First-principles data

Calculations on K3La3PuO8 in R-3m with HSE06 hybrid DFT yield a calculated E_gap of 3.15 eV.
With HSE06 hybrid DFT, we obtain for KCrAs2OSe6 in C2, #5 a calculated E_gap of 1.93 eV.
Calculations on PuCl2F in R3m with HSE06 hybrid DFT yield a calculated E_gap of 3.38 eV.
With TASK, we obtain for Ba3CaSe4 in P4/mmm a calculated E_gap of 3.39 eV.
Calculations on Li4CuCo5O12 in C2/m, #12 with HSE06 hybrid DFT yield a calculated E_gap of 1.05 eV.
With GW (G0W0@r2SCAN), we obtain for RbNaO in P4/nmm, #129 a calculated E_gap of 4.56 eV.
With BLYP, we obtain for InGa2Al2P5 in C222, #21 a calculated E_gap of 1.68 eV.
Calculations on CaZnCl4 in I41/a with HSE06 hybrid DFT yield a calculated E_gap of 5.91 eV.
Calculations on LaCeF6 in Amm2, #38 with r2SCAN+U yield a calculated E_gap of 1.99 eV.
Calculations on MgZnS2 in I-42d, #122 with DD-r2SCANH with spin-orbit coupling yield a calculated E_gap of 4.77 eV.
Calculations on CaPt2AlSi in P4/nmm, #129 with HSE12 yield a calculated E_gap of 0.00 eV.
With r2SCAN meta-GGA, we obtain for tricopper germanide in P63/mmc, #194 a calculated E_gap of 0.00 eV.
With HSE06 hybrid DFT, we obtain for CoFeTe4 in P2/m a calculated E_gap of 0.00 eV.
With BLYP, we obtain for NaCl-type hafnium(IV) carbide a calculated E_gap of 0.00 eV.
With r2SCAN meta-GGA, we obtain for Mg2PtAg in Pmmm, #47 a calculated E_gap of 0.00 eV.
With HISS, we obtain for TaPd2Zn in P4/mmm, #123 a calculated E_gap of 0.00 eV.
With HSE06 hybrid DFT, we obtain for MgTa2S4 in Imm2, #44 (pressure: 4 GPa) a calculated E_gap of 0.64 eV.
Calculations on Cu2Zn7 in P-31m, #162 with r2SCAN meta-GGA yield a calculated E_gap of 0.00 eV.
With DFT-LDA, we obtain for a 2D form of SnGeS3 (biaxial strain ε_∥ = +3%) a calculated E_gap of 1.83 eV.
With HSE06 hybrid DFT, we obtain for C4H16I4N2O2Sn in P21/c, #14 a calculated E_gap of 1.56 eV.
With HSE06 hybrid DFT, we obtain for Ta5Ru6Ni in Immm, #71 a calculated E_gap of 0.00 eV.
With DFT (PBEsol), we obtain for yttrium tetraboride in P4/mbm, #127 a calculated E_gap of 0.00 eV. When it is measured, the band gap is 0 eV (tetragonal, a metal, no gap).
Calculations on NiPdSn in P21/m, #11 with HSE06 hybrid DFT yield a calculated E_gap of 0.00 eV.
With HSE06 hybrid DFT, we obtain for U3HfZr2N6 in C2/m, #12 a calculated E_gap of 0.00 eV.
Calculations on Ga8O5(BO4)(BO3)3 in Cm, #8 with G0W0 with spin-orbit coupling yield a calculated E_gap of 5.98 eV. In experiments on Ga8O5(BO4)(BO3)3 (C2/m), the band gap is 4.46 eV (powder, sol-gel synthesis).
Calculations on Ta3Nb5Au2 in Amm2 with HSE06 hybrid DFT yield a calculated E_gap of 0.00 eV.
Calculations on 3R-MoSSe in R3m (-1.5% biaxial strain in the (0001) plane) with evGW0@PBEsol (remark: doubtful: the step to a band edge, which was taken from another method's bands, may not hold here) yield a calculated E_gap of 1.34 eV. Experimentally, MoSSe (P3m1) has an optical gap of 1.78 eV (film, 1 layer, 0 K, photoluminescence of the neutral exciton).
Calculations on K2TlInTe4 in I-42m, #121 with HSE06 hybrid DFT yield a calculated E_gap of 1.06 eV.
With HISS, we obtain for MoPdGeSi in Pmn21, #31 a calculated E_gap of 0.00 eV.
With r2SCAN+rVV10, we obtain for RhAsS in P213, #198 a calculated E_gap of 1.47 eV. When RhAsS (phase not stated) is measured, the band gap is 1.2 eV.
With HSE06 hybrid DFT, we obtain for dibarium germanate in Fddd, #70 a calculated E_gap of 5.29 eV.
Calculations on B-type yttrium sesquioxide with HSE06 hybrid DFT yield a calculated E_gap of 5.61 eV. Measurements on Y2O3 (Ia-3) find a band gap of 5.5 eV.